composition	volume of the unit cell (experimental)
H9AuC5Br3N (Pnma, Z = 4, 143 K, diffraction)	1136 Å³, or 14.95 Å³ per atom
ScBr3 (BiI3 type, R-3, hexagonal axes, Z = 6)	721.4 Å³, or 30.06 Å³ per atom
NiBi (NiAs type (B8), P63/mmc, 4 atoms per cell)	77.27 Å³, or 19.32 Å³ per atom
CaNiBP2H3O10 (C2/c, 72 atoms per cell, 295 K, diffraction)	702.7 Å³, or 9.76 Å³ per atom
AlSb (F-43m, 8 atoms per cell, diffraction)	229.9 Å³, or 28.74 Å³ per atom
LiBC (P63/mmc, 6 atoms per cell, Rietveld refinement of powder diffraction)	46.2 Å³, or 7.70 Å³ per atom
GdSi2 (ThSi2 type, I41/amd, Z = 4, phase listed for 460 C)	228.8 Å³, or 19.07 Å³ per atom
Er(OH)3 (P63/m, Z = 2)	119 Å³, or 8.50 Å³ per atom